First-principles data

r²SCAN run on YAuSi2 in P21/m finished: plasma energy = 2.78 eV, Fermi velocity v_F (rms) = 5.79 ×10⁵ m/s, ρλ = 39.6 ×10⁻¹⁶ Ω m², min. plasma freq. = 2.22 eV, maximum Drude plasma frequency = 3.44 eV, resistivity–mean free path product along the best axis = 27.8 ×10⁻¹⁶ Ω m²
r²SCAN run on CaHgO₄Pb in P2/m, monoclinic finished: V_zz(Ca) = -2.48 ×10²¹ V/m², Ca-site field-gradient asymmetry parameter = 0.18, magnitude of e²qQ/h at the Ca site = 2.45 MHz, highest nuclear quadrupole resonance frequency of calcium = 0.522 MHz
r2SCAN+rVV10 run on PdSe₂ in Cmce, orthorhombic finished: CIE L* = 81, a* (CIELAB colour) = 1, b* = -2, C* (CIELAB color) = 2
SevenNet-0 (machine-learned potential) run on F₆LiTc in Fm3̄m, cubic finished: cell volume per atom = 15 A^3/atom
r²SCAN run on BiCoSb in Pmn2₁, orthorhombic finished: interband part of Im ε(ω) at a photon energy of 0.5 eV = 12, interband part of Im ε(ω) at a photon energy of 0.75 eV = 15, interband part of Im ε(ω) at a photon energy of 1 eV = 21, interband part of Im ε(ω) at a photon energy of 1.25 eV = 24, interband part of Im ε(ω) at a photon energy of 1.5 eV = 25, interband part of Im ε(ω) at a photon energy of 2 eV = 29
r2SCAN+SOC run on Au₃Bi₄La₃ in I4̄3d, cubic, p-type transport (remark: The undoped crystal's own electrons and holes change the coefficient by 10 μV/K or more up to 10¹⁸ per cm³ at 300 K, up to 10²⁰ at 600 K and up to 10²⁰ at 900 K, and the second set's often at heavier doping and lower temperature too. Those values, of which some even have their sign reversed, hang on the gap, and on giving electrons and holes the same relaxation time. r2SCAN usually makes a gap too narrow. HSE06 gives these bands a gap of 0.49 eV) finished: thermopower at 600 K for a doping level of 1e+18 cm⁻³ = -244 μV K⁻¹, thermopower at 600 K for a doping level of 1e+19 cm⁻³ = 51 μV K⁻¹, thermopower at 600 K for a doping level of 1e+20 cm⁻³ = 299 μV K⁻¹, thermopower at 600 K for a doping level of 1e+21 cm⁻³ = 117 μV K⁻¹
r²SCAN run on Ba₃Pd₂Sn₇ in Cmmm, orthorhombic finished: heat of formation = -0.6 eV per atom
HSE06+D3(BJ) run on GaInS₂Se in Cmc2₁, orthorhombic, under uniaxial strain of -2.25% in the [010] direction, other dimensions fixed (remark: without LO-TO splitting) finished: top zone-centre optical mode = 403 cm⁻¹
r²SCAN run on delafossite-type CuN₂Ta finished: SOC-corrected cohesive energy = 5.94 eV per atom
r2SCAN with HSE06's shift run on amorphous Si5Te68Se27 (remark: a learned potential made the glass) finished: index of refraction at 1550 nm = 4.418
r2SCAN+rVV10 run on C₁₄H₂₀N₂O₃ in C2, monoclinic finished: effective electron mass in the b direction = 2.6 m0
r2SCAN+rVV10 run on ScNbOSe2 in R-3m finished: cell volume per atom = 17 A^3/atom
a dielectric-dependent hybrid+SOC run on AgTaO₃–BiGaO₃ heterointerface grown on SrTiO₃(001) (remark: this method failed a lab check: barrier for electrons) finished: CBM of BiGaO₃ relative to AgTaO₃ = 0.112 eV
EAM (force field) run on AgNi₇ in Fm3̄m, cubic finished: cell volume per atom = 12 A^3/atom
HSE06+D3 run on rocksalt PoSr finished: cell volume per atom = 38 A^3/atom; vs lab value: volume 39.23 Å³/atom (diffraction)
r2SCAN+U+rVV10 run on Co₂F₇Tl₃ in C2, monoclinic finished: m_h* (∥ c) = 14 m0, b-axis hole mass m_h,b = 20 m0
HSE06+SOC run on AlSeSn in R3̄m, rhombohedral finished: thermoelectric power of the undoped crystal at 900 K = -31 μV K⁻¹
r²SCAN run on Ba₃FGaO₄ in I4/mcm, tetragonal finished: u_rms of F along c at 298 K = 0.169 angstrom, F RMS displacement ⊥ c at 298 K = 0.095 angstrom
r2SCAN+rVV10 run on Bi₄HfZr in P2/m, monoclinic finished: σ_abs/V for a small spherical nanoparticle in water at λ = 400–700 nm = 9.7 μm²/μm³, σ_abs/V for a small spherical nanoparticle in water at λ = 700–1350 nm = 4.2 μm²/μm³
r²SCAN run on CGe₃Si₄ in P3m1, trigonal, point defect Sn_C, 1/4 substitution finished: substitutional energy = -2.6 eV
HSE06 run on Al₂O₃ in C2/m, monoclinic, Ta interstitial migration, θ-phase, doubly positive, unpaired electrons: 1 finished: E_mig along [0 0 1] = 1.85 eV
r²SCAN run on Cl₁₈HLi₆Zr₆ in P1, triclinic finished: elastic tensor component C11 = 60.6 GPa, elastic tensor component C12 = 13.9 GPa, elastic tensor component C13 = 13.4 GPa, elastic tensor component C22 = 38.4 GPa, elastic tensor component C23 = 14.2 GPa, elastic tensor component C33 = 38.3 GPa
r²SCAN run on BMg₈Pt₄ in Fd3̄m, cubic finished: plasma energy = 3.13 eV, Fermi velocity v_F (rms) = 5.57 ×10⁵ m/s, ρλ = 29.2 ×10⁻¹⁶ Ω m²
HSE06 run on Pt₃Ta₂ in I4/mmm, tetragonal (remark: without LO-TO splitting) finished: top zone-centre optical mode = 187 cm⁻¹